Calculated properties

strontium tin sulfide (Sr<sub>2</sub>SnS<sub>3</sub>) (C2/c) by DFT (PBEsol) => volume 25.9 Å³/atom
beta-NaFeO2-type magnesium silicon nitride, (001)-plane biaxial strain: +1.6% by PET-OMAD-S (machine-learned potential) => volume 10.9 Å³/atom
Fe-Ni-Rh-Pd compound FeNiRhPd (Pmmm) by r2SCAN meta-GGA => volume 13.1 Å³/atom
potassium lithium platinum oxide (K<sub>2</sub>Li<sub>2</sub>PtO<sub>4</sub>) (C2/m), +0.5% strain applied along the [001] axis by MACE-MPA-0 (machine-learned potential) => volume 12.7 Å³/atom
Au2HfAl (Fm-3m) by HSE06 hybrid DFT => volume 17.7 Å³/atom
AgMnF₄·4H₂O (P2₁/m) by r2SCAN+U+rVV10 => volume 9.4 Å³/atom
N4 Si1 Y2 Zn1 (I-42m) by r2SCANh => volume 14.0 Å³/atom
hexagonal pentatitanium trisilicide by r2SCAN meta-GGA => volume 15.3 Å³/atom; vs lab value: volume 15.57 Å³/atom (diffraction)
magnesium silver aluminum telluride (Mg<sub>2</sub>AgAlTe<sub>4</sub>) (I-42m), (100)-plane biaxial strain: -0.5% by r2SCAN+rVV10 => volume 31.7 Å³/atom
PtS2Cl2 (C2/m), +2.4% uniaxial strain along [010] by vdW-DF3-opt2 => volume 20.8 Å³/atom
Ga1 In1 S1 Se1 (Pm) by PET-MAD-S 1.6+D3(BJ) (machine-learned potential) => volume 25.3 Å³/atom
Ba2N2Br (C2/c), -1.6% uniaxial strain along [100] by r2SCAN meta-GGA => volume 24.9 Å³/atom
ScRhNi2 (P4/mmm) by DFT (PBEsol) => volume 13.0 Å³/atom
titanium manganese sulfide (TiMn<sub>2</sub>S<sub>6</sub>) (C2/m) by r2SCAN+rVV10 => volume 19.0 Å³/atom
scandium silver selenide (ScAgSe<sub>2</sub>) (R3m) by DFT (PBEsol) => volume 22.9 Å³/atom
Li-Ba-Mg compound Li<sub>2</sub>BaMg<sub>3</sub> (P6/mmm) by r2SCAN+rVV10 => volume 28.1 Å³/atom